{"compound": "Na₂Cr₂SnSe₆", "space_group": "C2/m", "method": "r²SCAN + spin-orbit coupling", "magnetic anisotropy constant [MJ/m³]": 0.10, "magnetic anisotropy energy [meV per magnetic atom]": 0.081}
{"compound": "TiAuAl", "space_group": "F4̄3m", "method": "r2SCAN meta-GGA", "volume [Å³ per atom]": 18.6}
{"compound": "La₄Cu₆MnS₁₀", "space_group": "P1̄", "method": "BLYP", "formation energy [eV per atom]": -1.23}
{"compound": "RhSF", "space_group": "P3m1", "method": "r²SCAN + spin-orbit coupling", "valence spin splitting [meV]": 6, "valence spin splitting coefficient α [eV Å]": 0.10, "conduction spin splitting [meV]": 120}
{"compound": "Na3CoCr3Se8", "space_group": "R-3m", "method": "r2SCAN meta-GGA", "magnetic moment [μB per atom]": 0.55}
{"compound": "layered lithium chromium oxide", "lab value": "highest zone-centre phonon 589 cm⁻¹ (powder, Raman scattering at ambient conditions)", "method": "rigid-ion Morse (force field)", "remark": "not the ground state; without LO-TO splitting", "highest zone-center phonon [cm⁻¹]": 779}
{"compound": "Ca₄Fe₉O₁₇", "space_group": "P1", "method": "r²SCAN+U", "energy above hull [meV/atom]": 13, "density [g/cm³]": 4.36}
{"compound": "HfZrRuRh", "space_group": "F-43m", "method": "r2SCAN meta-GGA", "interband ε2 (3 eV)": 14, "interband ε2 (5 eV)": 15}